Mg-Pt-Cu compound Mg2PtCu3 (space group R-3m) | EAM (force field) (remark: doubtful: it relaxed to a cell whose proportions differ from the given one's by over 8%) | C44: 35.14 GPa | maximum phonon frequency at Γ (simulation cell): 291.6 cm^-1 | ν (Hill average): 0.344 | polycrystalline longitudinal elastic wave velocity v_l: 4.397 km/s | shear sound speed (polycrystalline): 2.146 km/s | elastic-constant Debye temperature T_D: 288.0 K
MgCd3Hg2Se6 (magnesium cadmium mercury selenide) (space group P3m1) | PET-OMAD-S (machine-learned potential) | C44: 11.28 GPa | ν (Hill average): 0.380 | polycrystalline longitudinal elastic wave velocity v_l: 3.316 km/s | shear sound speed (polycrystalline): 1.461 km/s | elastic-constant Debye temperature T_D: 161.6 K
SrCuAs (strontium copper arsenide) (space group P4/nmm) | SevenNet-0 (machine-learned potential) | C44: 24.33 GPa | ν (Hill average): 0.306 | polycrystalline longitudinal elastic wave velocity v_l: 3.705 km/s | shear sound speed (polycrystalline): 1.960 km/s | elastic-constant Debye temperature T_D: 232.2 K
K (space group Im-3m) | LAK (remark: from a calculation that gave no moduli) | C44: 2.4 GPa | C66: 2.4 GPa; vs expt.: C44 1.88 GPa (single crystal, 298 K, adiabatic)
CoRuNiSi6 (cobalt ruthenium nickel silicide) (space group P3m1) | MACE-MPA-0 (machine-learned potential) | C44: 41.59 GPa | ν (Hill average): 0.406 | polycrystalline longitudinal elastic wave velocity v_l: 6.412 km/s | shear sound speed (polycrystalline): 2.550 km/s | elastic-constant Debye temperature T_D: 358.4 K
CuAu-ordered CuInS2 (space group P-4m2) | PBEsol | C44: 35.62 GPa | ν (Hill average): 0.345 | polycrystalline longitudinal elastic wave velocity v_l: 4.801 km/s | shear sound speed (polycrystalline): 2.334 km/s | elastic-constant Debye temperature T_D: 284.0 K; vs expt.: CuInS2 (I-42d): Debye temperature 273 K (calorimetric, low-temperature heat capacity)
CdPb2STe2 (space group P-3m1) | PET-OMat-S (machine-learned potential) | C44: 16.00 GPa | ν (Hill average): 0.348 | polycrystalline longitudinal elastic wave velocity v_l: 2.912 km/s | shear sound speed (polycrystalline): 1.405 km/s | elastic-constant Debye temperature T_D: 150.8 K
Co2Al2Ge (cobalt aluminum germanide) (space group P-3m1) | SevenNet-0 (machine-learned potential) | C44: 49.31 GPa | ν (Hill average): 0.333 | polycrystalline longitudinal elastic wave velocity v_l: 5.690 km/s | shear sound speed (polycrystalline): 2.845 km/s | elastic-constant Debye temperature T_D: 399.6 K
BCTi2 (space group P-3m1) | SevenNet-0 (machine-learned potential) | C44: 190.6 GPa | ν (Hill average): 0.282 | polycrystalline longitudinal elastic wave velocity v_l: 9.371 km/s | shear sound speed (polycrystalline): 5.165 km/s | elastic-constant Debye temperature T_D: 773.6 K
La-Au-In compound LaAuIn5 (space group P4/mmm) | SevenNet-0 (machine-learned potential) | C44: 8.44 GPa | ν (Hill average): 0.413 | polycrystalline longitudinal elastic wave velocity v_l: 2.705 km/s | shear sound speed (polycrystalline): 1.041 km/s | elastic-constant Debye temperature T_D: 118.5 K
Sc4PS4 (space group I4/m) | SevenNet-0 (machine-learned potential) | C44: 30.38 GPa | ν (Hill average): 0.283 | polycrystalline longitudinal elastic wave velocity v_l: 6.233 km/s | shear sound speed (polycrystalline): 3.429 km/s | elastic-constant Debye temperature T_D: 419.4 K
Ge2Si3Sn (space group P3m1) | GFN1-xTB (tight binding) | C44: 27.88 GPa | ν (Hill average): 0.302 | calculated Vickers hardness (empirical relation): 4.987 GPa | polycrystalline longitudinal elastic wave velocity v_l: 5.397 km/s | shear sound speed (polycrystalline): 2.874 km/s | elastic-constant Debye temperature T_D: 330.9 K